Task: estimate the hybrid DFT (HSE06) result for CaNb2F11 [Ibam].
Answer: calculated bandgap Eg for a single spin orientation 7.08 eV

Q: What does DFT (r2SCAN) give for Sr2CuAu [P21/m]?
A: The copper electric field gradient (Vzz) is 3.34 ×10²¹ V/m², the copper electric field gradient (EFG) asymmetry parameter is 0.90, the size of the Cu NMR quadrupolar coupling CQ is 17.8 MHz and the highest-frequency Cu NQR line is 10.0 MHz.

Task: estimate the DFT (r2SCAN) result for Sr2Zn4Sn3Ge [P-4m2].
Answer: 4s orbital population per Ge atom (occupied states) 1.8, occupied Ge 4s band centre relative to EF -8.20 eV, 4p orbital population per Ge atom (occupied states) 3.4 and occupied Ge 4p band centre relative to EF -2.97 eV

Q: What does DFT-PBE give for aragonite CaCO3 [Pnma]?
A: The ion-clamped dielectric constant is 2.86.
Experimentally, CaCO3 (R-3c) has an electronic permittivity of 2.63 (in the basal plane, infrared reflectance).

Q: What does hybrid DFT (HSE06) give for K2HgSiSe4 [I-42m]?
A: The bulk modulus B0 is 22 GPa.

Q: What does r²SCAN+U give for CuFeO(PO4) [Pnma]?
A: The Pugh's ratio B/G is 2.54, the longitudinal sound velocity is 7.26 km/s, the vt is 3.69 km/s, the average sound velocity is 4.13 km/s, the Debye temperature is 556 K and the minimum lattice thermal conductivity is 1.7 W m⁻¹ K⁻¹.

Task: estimate the DFT (r2SCAN) result for a (100)-oriented surface of Rb2SnP2 [Ibam].
Answer: surface energy γ 0.3 J/m^2

Q: What does DFT (r2SCAN) give for a neutral Zn vacancy in Mg30CdZnO32 [P4/mmm] (Zn-rich)?
A: The formation energy without structural relaxation is 6.31 eV.

Task: estimate the r²SCAN+rVV10 result for amorphous Ge32Se39Te29 (remark: a learned potential made the glass).
Answer: volumetric mass density 4.72 g/cc

Task: estimate the r²SCAN+rVV10 with HSE06 band edges result for Ba2MgWO6 (110) on MgB7 (010).
Answer: valence-band edge of Ba2MgWO6 above that of MgB7 -3.09 eV and conduction-band edge of Ba2MgWO6 above that of MgB7 -0.954 eV

Task: estimate the hybrid DFT (HSE06) result for KIBr2 [R-3m] (remark: without LO-TO splitting).
Answer: highest-frequency Γ mode without LO–TO splitting 167 cm-1

Q: What does DFT (r2SCAN) give for CaMnCoGe2 [I-4m2]?
A: The DOS at the Fermi level is 0.32 per eV per atom.

Q: What does DFT (r2SCAN) give for KPrPdO3 [C2/m] (temp. 300 K)?
A: The v_median of heat carriers along the axis of largest κ is 2.7 km/s and the median lifetime of heat-carrying phonons along the direction of highest thermal conductivity is 14 ps.

Task: estimate the r²SCAN with the coupling to phonons result for Nb3Se2 [I4/mmm].
Answer: γ (r2SCAN, with SOC correction if any) 5.45 mJ/(mol K²)

Q: What does DFT (r2SCAN) give for Zr6CoSn2 [P-62m]?
A: The 5p orbital population per Sn atom (occupied states) is 3.0 and the occupied Sn 5p band centre relative to EF is -2.66 eV.

Task: estimate the r²SCAN+rVV10 result for LiAgSr2Br6 [R3].
Answer: V/N 30 Å3/atom